## rhombohedral SbI3 in R-3, (10-11) surface, ending in I over I and Sb, from the bulk band edges
r2SCAN+rVV10 results
E_vac − E_CBM: 4.0 eV

## LaPS4 in I41/acd, N-on-S substitution (N(S)), 32g site at (0.07, 0.0, 0.84)
r2SCAN+rVV10 with HSE06 band edges results
unpaired electron count at charge +1: 0.00
unpaired electron count at charge 0: 1
unpaired electron count at charge -1: 0.00

## clinopyroxene CaFeSi2O6
vdW-DF2 results
V/N: 12 Å³ per atom
observed: volume 11.25 Å³/atom (diffraction)

## KRa2IO6 in Fm-3m
DFT-HSE06 results
calculated minimum vertical gap between the valence and conduction bands: 4.69 eV
calculated electronic band gap Eg with SOC included: 4.69 eV
calculated direct band gap with SOC: 4.69 eV

## Re4Al11 in P-1
DFT-r2SCAN results
abs. cross section per particle volume (small sphere in water, 400–700 nm): 5.6 μm²/μm³
abs. cross section per particle volume (small sphere in water, 700–1350 nm): 1.5 μm²/μm³

## MgTa2C in P63/mmc
MACE-MPA-0 (machine-learned potential) results
ΔEf: -0.3 eV/atom

## Y4N2Te3 in P21/c
r2SCAN+rVV10 results
Y 4d orbital occupancy per atom: 1.6
Y 4d-band center vs. VBM (occupied states): -2.36 eV
N 2p orbital occupancy per atom: 4.1
N 2p-band center vs. VBM (occupied states): -2.14 eV
Te 5s orbital occupancy per atom: 1.7
Te 5s-band center vs. VBM (occupied states): -10.39 eV

## CaNi3Se4 in R-3m
DFT-r2SCAN results
V/N: 18 Å³ per atom

## SrLa2Se2F4 in I4/mmm
DFT-HSE06 results
calculated electronic band gap: 2.2 eV

## NiTlTe in C2/m
DFT-HSE06 results
lowest ω_opt(Γ) (< 0 if imaginary): 45.17 cm⁻¹

## CuSnF6 in P-1
DFT-r2SCAN results
average atomic basin volume of copper from Bader analysis: 8.8 Å^3
average atomic basin volume of tin from Bader analysis: 9.3 Å^3
average atomic basin volume of fluorine from Bader analysis: 14.5 Å^3

## SrCaSn(100) contacted by Pt(100), fit 3
r2SCAN+rVV10 with HSE06 band edges results
remark: this method failed a lab check: a barrier's change between two metals on one substrate
φBn: 0.0107 eV
φBp: 0.608 eV

## Sc4NiAu2Zn in R-3m
DFT-r2SCAN results
plasma frequency ωp: 4.50 eV
Fermi velocity vF (rms): 4.82 ×10⁵ m/s
ρλ: 12.1 ×10⁻¹⁶ Ω m²
lowest free-carrier plasma energy: 4.13 eV
Drude plasma energy (maximum over directions): 4.67 eV
ρλ product along the best axis: 11.3 ×10⁻¹⁶ Ω m²

## Hf2V3Al in R-3m
DFT-r2SCAN results
size of the spin moment per hafnium atom with spin-orbit interaction included: 0.15 Bohr magnetons
size of the spin moment per vanadium atom with spin-orbit interaction included: 1.17 Bohr magnetons

## BaUTiO6 in P21/c
DFT-r2SCAN results
bulk modulus K: 77 GPa

## sodium tetraselenophosphate in Pmn21
DFT-r2SCAN results
lowest ω_opt(Γ) (< 0 if imaginary): 18.58 cm⁻¹

## KCaLaCl6 in P-31c
DFT-HSE06 results
calculated minimum vertical gap between the valence and conduction bands: 6.66 eV
calculated electronic band gap Eg with SOC included: 6.50 eV

## Ba5Gd8Zn4O21 in I4/m
DFT-r2SCAN results
Ba 5p orbital occupancy per atom: 5.9
Ba 5p-band center vs. VBM (occupied states): -11.27 eV
Gd 5d orbital occupancy per atom: 1.3
Gd 5d-band center vs. VBM (occupied states): -2.68 eV
Gd 4f orbital occupancy per atom: 7.1
Gd 4f-band center vs. VBM (occupied states): -2.51 eV

## Pr3Zn11 in Immm
DFT-r2SCAN results
L*: 81
CIELAB red-green coordinate a*: 1
CIE b*: -1
chroma in the CIE L*a*b* colour space: 1

## MgIr2Ga2 in P4/mbm, external pressure of 3 GPa
SCAN results
mean density of states in a window of roughly ±0.2 eV centred on EF: 0.233 states/eV per atom

## Na3Tm2InSe6 in C2/m, Mn-on-In substitution (Mn(In))
DFT-HSE06 results
remark: 4f levels left out
(0/+1) CTL above the VBM: 0.34 eV
(0/+1) CTL below the CBM: 1.86 eV
(-1/0) CTL above the VBM: 0.67 eV
(-1/0) CTL below the CBM: 1.54 eV

## Ba2PtAgN in P4/mmm
r2SCAN+rVV10 results
N 2p orbital occupancy per atom: 4.3
occupied N 2p band centre relative to EF: -4.59 eV

## Bi2CoFeO6(112) surface in P4mm
DFT-r2SCAN results
E_surf: 0.8 J m-2

## Zr4CuSi in P4/mcc
DFT-r2SCAN results
magnetic moment: 0.1 μB per atom